First-principles data

Formula	Space group	System	Functional	Remark	Result	measured
Ga3As2Sb	P-4m2, #115	Sb-site Te (Te_Sb), 1 in 4	r²SCAN	-	lattice parameter a 4.147 angstrom; c 17.55 angstrom; average nearest-neighbor distance at the 4-coordinate dopant site 2.717 angstrom; relative change in volume per atom 1.670 %	-
MgIn10O16	R3m, #160	-	Boltzmann equation in r²SCAN	-	r2SCAN Boltzmann-transport lattice thermal conductivity anisotropy (highest/lowest direction) at 300 K 1.38; 300 K lattice thermal conductivity (LTC) in the lowest-κ direction from r2SCAN Boltzmann transport calculations 5.75 W/mK; mean phonon Γ/ω (r2SCAN, 300 K) 1.6 %; isotropic average of the lattice thermal conductivity tensor at 300 K (Boltzmann transport, r2SCAN meta-GGA) 7.20 W/mK	-
Cu(001) on AlF3(10−10) (rhombohedral trifluoride structure)	-	-	r²SCAN+rVV10	this method failed a lab check: a work of adhesion's change between two substrates	work of separation 0.230 J m-2; effective work of adhesion min(W_sep, 2γ_metal) 0.225 J m-2; Young contact angle θ_Y 153 degrees	-
La2Mn3Sb3O14	C2/m, #12	-	r²SCAN+U and HSE06	has imaginary modes	ion-clamped dielectric constant 4.12; refractive index 2.03; birefringence magnitude 0.080; below-gap reflectance 0.116; electronic polarizability volume 34.0 Å³ per formula unit; highest infrared-active longitudinal optical mode frequency 750 cm^-1	-
CsHoCdTe3	Cmcm, #63	Ho-site vacancy (V_Ho)	r²SCAN+rVV10 with HSE06 band edges	further charges may be stable	unpaired electron count excluding 4f shells at charge +1 0.00; unpaired electron count excluding 4f shells at charge -1 0.00; unpaired electron count excluding 4f shells at charge -2 1; unpaired electron count excluding 4f shells at charge -3 0.00	-
In4GaNAs4(100) slab	I-4, #82	9.1 Å film	GGA-PBEsol	-	surface energy 0.82 J m-2	-
Sm3(BO3)S3	P-1, #2	at 300 K	r²SCAN	-	grain-interior phonon thermal conductivity parallel to a at 100 nm grain size 2.6 W/mK; κ_L ∥ b (within one 100 nm grain) 1.7 W/mK; κ_L along c in a single 100 nm grain 2.0 W/mK	-
NiTl2F6	P-3m1	-	r²SCAN	-	elastic modulus C33 44.10 GPa; elastic modulus C44 11.43 GPa	-
HfSnO4	I-4m2, #119	+0.8% biaxial strain in the (110) plane	HSE06+BSE	-	binding energy E_bind of the lowest momentum-direct exciton 0.426 eV; first bright exciton energy E_X 4.636 eV; RI at 589 nm (incl. excitons) 2.046	-
Sr2MnTiO6	Fm-3m, #225	-	r²SCAN+U	-	shear modulus of elasticity 126 GPa; modulus of elasticity in tension 309 GPa; transverse contraction ratio 0.23; calculated density 5.44 g/cm³; B 189 GPa; elastic anisotropy (universal index) 0.01	-
Cs3AuSeS	R3c, #161	-	r²SCAN	-	static ε_r 6.8	-
AlN	-	C–Ti complex (C_N–Ti_Al)	r²SCAN	at or just beyond a band edge in HSE06	(2−/−) defect level above the top of the valence band 5.28 eV	-
KOsO3	Pm-3m	-	LAK	-	cell volume per atom 12.1 Å³/atom	-
PdAu3In	Cmcm	-	r²SCAN	-	4d-projected local density of states at the Fermi level per eV per palladium atom 0.17; 5d-projected local density of states at the Fermi level per eV per gold atom 0.087; 5s-projected local density of states at the Fermi level per eV per indium atom 0.13; 5p-projected local density of states at the Fermi level per eV per indium atom 0.34	-
MgO	-	Al–B complex (Al_Mg–B_Mg)	PBE0	Al_Mg–B_Mg(-1) has rearranged away from the named sites; Al_Mg–B_Mg can rearrange into a lower defect; some electrons of B_Mg(-2) may be the host's own	E_b for (Al_Mg–B_Mg)^{-} formed from Al_Mg^{+} + B_Mg^{2-} (isolated defects minus complex) 1.47 eV	-
Y3Mg2Ag	P4/mmm	-	r²SCAN	-	Y–Ag nearest-neighbor distance 3.16 angstrom; Y–Mg nearest-neighbor distance 3.26 angstrom	-
B2 AuMg	Pm-3m	+2.25% biaxial strain in the (001) plane, other dimensions held	HSE12+SOC	-	min. optical phonon freq. at Γ (imag. as negative) 180.3 cm^-1	-
K2AgSb	Cmcm	-0.75% uniaxial strain along [100]	r²SCAN+SOC	-	cell volume per atom 34.0 Å³/atom	unstrained K2AgSb (C2221): volume 33.97 Å³/atom (diffraction)
Al2BiSb	I-42d, #122	Sb self-interstitial (Sb_i)	r²SCAN+rVV10 with HSE06 band edges	further charges may be stable	unpaired electron count at charge +3 0.00; unpaired electron count at charge +2 1; unpaired electron count at charge +1 0.00; unpaired electron count at charge 0 1; unpaired electron count at charge -1 0.00	-
BNbO4	F-43m, #216	-1% biaxial strain in the (001) plane	r²SCAN+D3(BJ)	-	min. optical phonon freq. at Γ (imag. as negative) -74.69 cm^-1; ⟨ε_∞⟩ 2.696; static refractive index n(0) averaged over directions 1.642; optical anisotropy Δn (n_e − n_o) 0.017	-
TaPt3	Pmmn, #59	-	r²SCAN	-	cell volume per atom 15.6 Å³/atom	volume 15.39 Å³/atom (diffraction)
AgAuSe4	P2/c, #13	at 300 K	r²SCAN	-	lattice thermal conductivity κ_L 1.4 W/mK; lattice thermal conductivity without isotope scattering 1.4 W/mK; κ_L at 100 nm grain size 0.97 W/mK; phonon thermal diffusivity D_ph 0.85 mm²/s; constant-volume heat capacity 1.66 MJ/(m³ K); heat-capacity-weighted relative anharmonic linewidth (% of phonon frequency) 3.1	-
La(111) on KBr(001) (rock salt structure)	-	-	r²SCAN+rVV10	this method failed a lab check: a work of adhesion's change between two substrates	work of separation 0.40 J m-2; effective work of adhesion min(W_sep, 2γ_metal) 0.40 J m-2; Young contact angle θ_Y 122 degrees	-
LaPtGa2Ge	I4mm	-	r²SCAN	-	formation energy from the elements -0.93 eV per atom	-
Nb2Ag	I4/mcm, #140	-	r²SCAN	-	formation energy from the elements 0.47 eV per atom	-
Ta2Co3Ru	R-3m	-	PET-OMat-S (machine-learned potential)	-	cell volume per atom 13.4 Å³/atom	-
Bi2O2Se	C2/c, #15	O-site F (F_O), in the growth that favours it most	r²SCAN+rVV10 with HSE06 band edges	-	formation energy in the +1 charge state with the Fermi level at the valence band maximum -1.00 eV; formation energy in the 0 charge state with the Fermi level at the valence band maximum 0.61 eV	-
VCr2(100) slab	I4/mmm, #139	-	r²SCAN	-	surface energy 2.52 J m-2	-
2H-WTe2	-	-	r²SCAN + SOC	The undoped crystal's own electrons and holes change the coefficient by 10 μV/K or more up to 10¹⁹ per cm³ at 900 K, and the second set's often at heavier doping and lower temperature too. Those values hang on the gap, and on giving electrons and holes the same relaxation time. r2SCAN usually makes a gap too narrow. HSE06 gives these bands a gap of 0.98 eV	intrinsic Seebeck coefficient at 600 K -113 μV K⁻¹; intrinsic Seebeck coefficient at 900 K -115 μV K⁻¹	-
ordered Mg0.5Hg0.5Te	P3m1, #156	on the lattice of CdHgTe2	MN15-L	-	calculated E_g 0.56 eV	-
BaCaZnS3	Cmcm, #63	-	r²SCAN	without LO-TO splitting	highest Γ-point phonon frequency 322 cm^-1	-
schafarzikite-type ZnSb2O4	-	O-site vacancy (V_O), site 8h at 0.14 0.4 0	r²SCAN with HSE06 band edges	further charges may be stable	zero-phonon line for hole capture in charge state 0 2.04 eV; Franck–Condon relaxation energy on hole trapping by the 0 charge state 0.66 eV; average phonon energy for hole capture in charge state 0 43 meV; lower bound on the Huang–Rhys factor S for hole capture in charge state 0 15.5; classical activation energy for non-radiative capture of a hole by the defect with charge 0 0.71 eV; emission maximum assuming radiative hole capture by a center of charge 0 1.37 eV	-